First-principles data

## IrSiAs (space group Pmn21)
r²SCAN results
volume: 16.3 Å^3/atom

## cubic Ti3Sb (space group Pm-3n, cubic)
LDA results
volume: 16.6 Å^3/atom
experiment: volume 17.76 Å³/atom (diffraction)

## orthorhombic NaTlI (space group Cmcm, orthorhombic)
the learned potential PET-MAD, at its own relaxed structure and not DFT's results
volume after relaxation with a machine learning potential: 34.36 Å^3/atom
MLIP formation energy (MLIP-relaxed structures): -0.918 eV per atom
energy relative to competing phases from a machine-learning potential at its own optimized geometries: 75 meV/atom

## orthorhombic LiRuB (space group Pbcm, orthorhombic)
r²SCAN results
net spin moment: 0.00 Bohr magnetons per atom